First-principles data

Formula  Symmetry  Case  Method  Calculated E_gap [eV]  experimental value
α-Sn  Fd-3m  +2.4% biaxial strain in the (111) plane, other dimensions held  PBE  0.00  unstrained Sn (α, Fd-3m): band gap = 0.0 eV (300 K)
Fr2Ac3SbPo4  R-3m  -  r2SCAN+rVV10  1.18  -
NaCuHfSe3  Cmcm  -  HSE06  1.04  NaCuHfSe3 (P21/m): band gap = 1.3 eV (powder, diffuse reflectance)
MgHgS2  P-4m2  -  HSEsol  2.05  -
Li2CaI4  Pmn21  -  HSE06  4.32  -
AuAg2In  P3m1  -  PW91  0.00  -
TlV6S8  P-3  -  r2SCAN  0.12  TlV6S8 (phase not stated): band gap = 0 eV (a metal, no gap)
K3Cd2ZnSb3  Cmcm  -  HSE06  1.01  -